compound	space group	case	theory	remark	result	measured
double perovskite La2MgTiO6	-	-	HSE06	-	calculated minimum vertical gap between the valence and conduction bands 4.94 eV	-
SmInO3	No. 185	-	r2SCAN	-	hydrostatic piezoelectric charge coefficient 0.0 pC/N; lowest principal piezoelectric d coefficient (E ∥ polar axis) -0.3 pC/N; maximum shear-mode piezoelectric charge coefficient 0.6 pC/N; k²_max (thickness-shear mode) 0.0 %	-
wurtzite AlN	-	-	PBEsol on HSE06 bands + SOC	-	μh,ab (300 K) 26.50 cm²/Vs; hole mobility along the c axis at 300 K 153.4 cm²/Vs; hole mobility parallel to the applied stress at 300 K 26.50 cm²/Vs; mean hole mobility transverse to the applied stress at 300 K 89.93 cm²/Vs	hole mobility = 14 cm²/(V s) (wurtzite, highest value), hole mobility = 14 cm²/(V s) (298 K)
BaPbSn	No. 164	-	r²SCAN+rVV10	-	ΔHf -0.68 eV atom⁻¹	-
BaZn	No. 221	-	r2SCAN	-	electronic DOS in a window of about ±0.2 eV centered on the Fermi energy 0.740 states/eV per atom; mean Fermi speed 6.335 10⁵ m/s; Drude ħω_p (rms average over x, y and z) 4.957 eV; orientationally averaged ρλ figure of merit 13.64 10⁻¹⁶ Ω m²	-
ScGa5(BO3)6	No. 147	-	r2SCAN	-	density 4.69 g cm⁻³; energy above the convex hull of competing phases 2 meV per atom; cohesive energy 6.05 eV atom⁻¹	-
zinc-blende ZnS	F-43m	-	LDA	-	Poisson's ratio νH in the Hill approximation 0.311; speed of sound (longitudinal, polycrystalline) 5.610 km s⁻¹; S-wave velocity of the polycrystalline material 2.938 km s⁻¹; θD from elastic constants 368.9 K	Poisson's ratio = 0.29 (sphalerite, CVD material), longitudinal speed of sound = 5.31 km/s (sphalerite, mean value for mineral), transverse speed of sound = 2.78 km/s (from the shear modulus and density), Debye temperature = 315 K (zincblende)
SnO2(0001) slab	No. 154	10.4 Å film	PBE+D3	-	surface electron affinity (EA) 5.55 eV	SnO2 (P42/mnm): surface electron affinity = 4.45 eV
LaRu2C2	No. 139	-	r2SCAN	-	net spin moment 0.00 μB/atom	-
antifluorite Na2S	No. 225	+1% biaxial strain in the (001) plane	rVV10	-	ΔE vs. the undeformed cell 0.548 meV per atom; ⟨σ∥⟩ (tension positive) 0.616 GPa	-
Rb3CdAsBr2	R3m	-	r2SCAN	-	density 3.89 g cm⁻³; cohesive energy 2.61 eV atom⁻¹	-
Mn2MoN4	No. 227	-	r2SCAN	-	max. atomic moment 3.21 μB; μ_0M_s 1.22 T; abs(P(EF)) 76 %; energy gain of the FM state over the most stable alternative spin configuration 13 meV per magnetic atom	-
NaTlO2	No. 166	-	PBEsol	-	length of lattice vector a 3.368 Å; lattice constant c 16.48 Å; density 7.983 g cm⁻³; average nearest-neighbor distance 2.344 Å	a = 3.35, c = 16.5 Å (α-NaFeO2 type)
Mn2OCl2	No. 139	-	r²SCAN+U+rVV10	-	density 3.53 g cm⁻³; energy above the convex hull of competing phases 130 meV per atom	-
GaSb with 40% AlSb, doped with 10^17 cm⁻³ Cd, grown at 600 °C with anion share 0.4	-	-	VASP (PBEsol)	-	log10 of the hole concentration in cm⁻³ 17.61; acceptor ionization energy EA 0.0206 eV; log₁₀(compensating charge density/cm⁻³) 13.92; supersaturation in energy terms -0.762 eV	-
ZrTcSi	Pnma	-	r2SCAN	-	ΔHf -0.80 eV atom⁻¹	-
ZrV	No. 221	-	r2SCAN	doubtful: it includes the strain energy of another functional's geometry	mixing enthalpy (reference states: V and Zr, both in space group Im-3m) -7.503 meV per atom	-
Sc3Ru3P2N	No. 189	-	PBE	-	density 6.70 g cm⁻³; cohesive energy 5.77 eV atom⁻¹; electronic density of states at the Fermi level N(EF) 0.53 per eV per atom	-
CePt2SiP	No. 129	-	PBE	-	density 10.95 g cm⁻³; energy above the convex hull of competing phases 42 meV per atom; cohesive energy 5.74 eV atom⁻¹; electronic density of states at the Fermi level N(EF) 1.12 per eV per atom	-
Ca7N	No. 164	-	r²SCAN+rVV10	-	ΔHf -0.31 eV atom⁻¹	-
BaGe2S4	No. 5	-	r2SCAN	-	ΔHf -0.98 eV atom⁻¹	-
Sc2TiB6	R-3m	-	PET-OMAD-S (machine-learned potential)	-	G_VRH 201.0 GPa; VRH Young's modulus 451.9 GPa; highest phonon frequency at q = 0 for the cell used in the calculation 826.8 cm⁻¹; mixing enthalpy with respect to P6/mmm TiB2 and P6/mmm ScB2 1.997 meV per atom; Poisson's ratio νH in the Hill approximation 0.124; speed of sound (longitudinal, polycrystalline) 10.80 km s⁻¹	-
Cs2LiMnH6	No. 164	-	a test of r²SCAN's magnetic order (no splitting calculated)	-	mean altermagnetic spin-splitting energy calculated with the HSE06 hybrid functional 0.000 eV	-
TiCuAl2	No. 123	-	PBE	-	lowest zone-center optical phonon frequency (negative if imaginary) 146.3 cm⁻¹	-